Mg2Cd5S5Se2 in #8, neutral Mg monovacancy (next to 3 S and 1 Se), supercell of 28 atoms by WC (remark: doubtful: the moment doesn't fit the electron count, so bands are partly filled on this k-mesh) → total magnetization of the cell 0.806 Bohr magnetons, largest atomic spin magnetic moment 0.449 Bohr magnetons
Co5Mn3O16 in Cm by r2SCAN+U → splitting between the top valence band and the next same-spin band 0.04 eV
LaInO3 in #194 by r²SCAN → electron occupation of the 5p subshell per indium atom 0.7, occupied In 5p band center relative to the valence band maximum -2.26 eV, electron occupation of the 2p subshell per oxygen atom 4.9, occupied O 2p band center relative to the valence band maximum -1.30 eV
Th3P4-type La3Se4 by r²SCAN → maximum phonon energy 21 meV
Sc4AuSnN in #63 by r²SCAN → CIE L* 75, CIELAB a* -5, CIELAB yellow-blue coordinate b* 4, chroma C* 7
Au6ZnIn in #69 by r²SCAN → electronic density of states at the Fermi level N(EF) 0.33 per eV per atom
CuIn2F8 in #12 by r2SCAN+U → unsigned quadrupole coupling constant (QCC) of In 117 MHz, highest-frequency In NQR line 18.5 MHz
Ag5BiSe6 in #12 by r²SCAN → mean Bader atomic volume of silver 19.2 Å³, mean Bader atomic volume of bismuth 23.3 Å³, mean Bader atomic volume of selenium 25.6 Å³
MgCr2O4 in #227 by r2SCAN+U → V/N 10.4 Å3/atom; vs observed: volume = 10.32 Å³/atom (293 K, diffraction)
Si3CN4 in Pm by PBEsol+D3 (remark: doubtful: it includes the strain energy of another functional's geometry) → enthalpy of mixing ΔH_mix from the Pnnm end members CN and SiN 186.4 meV/atom
Ru3Rh13 in #38 by r²SCAN → E_form 0.01 eV per atom
hexagonal Co2Ge in P63/mmc, double counting: fixed, bands: r2scan, kelvin: 600 by r2SCAN+DMFT at 600 K with a fixed double counting → magnetic-ion share of the DMFT DOS at the gap edge where that share is smaller (0 if gapless or if a wide band sets the gap) 0.00 %
Sr2SnS4 in #40, neutral Sn monovacancy, Sn-rich regime by r2SCAN+rVV10 (remark: ends as S on Sn's site beside a vacancy of S) → net moment change 0.0 Bohr magnetons
tetragonal PbTiO3 in #99, Pb monovacancy by r2SCAN with HSE06 band edges (remark: further charges may be stable) → trap level Et − Ev (2+/0) 0.09 eV, trap depth Ec − Et (2+/0) 2.97 eV, trap level Et − Ev (0/2−) 0.10 eV, trap depth Ec − Et (0/2−) 2.96 eV
AlF3 in #221, electron carriers by HSE06 + spin-orbit coupling → S at carrier concentration 1e+18 cm⁻³ and T = 600 K -508 uV/K, S at carrier concentration 1e+19 cm⁻³ and T = 600 K -312 uV/K, S at carrier concentration 1e+20 cm⁻³ and T = 600 K -134 uV/K
Mg2NiO3 in Immm by r2SCAN+rVV10 → E_form -2.43 eV per atom
FeSn2(CN)6 in P-3 by HSE06 → theoretical energy band gap of an isolated layer 5.10 eV
Ba2ScZrO6 in #225 by r²SCAN → elastic modulus c11 270 GPa, elastic modulus c12 78.1 GPa, elastic modulus c44 69.2 GPa
P6/mmm LaGa2(10-11) on R-3 Ba2BiSbO6(11-20) by r2SCAN+rVV10 → shortest film–substrate distance 1.89 Å, interface dipole -0.65 eV
CuAu2Zn in #99 by r²SCAN → E_form -0.11 eV per atom
Fm-3m HfN(100) on I4/mmm Sr4As2O(001) by r2SCAN+rVV10 (remark: this method failed a lab check: work of separation) → ideal work of separation 0.83 J/m²
La8CoRh2Ir in #10 by r²SCAN → density 6.66 g cm⁻³
Y2BiS in #166 by r2SCAN+rVV10 → DOS at the Fermi level (SOC included) 0.43 per eV per atom
BaMg2FeH8 in #164 by r²SCAN → ΔE_hull 0.0 meV/atom, atomization energy per atom 2.84 eV per atom, density 3.37 g cm⁻³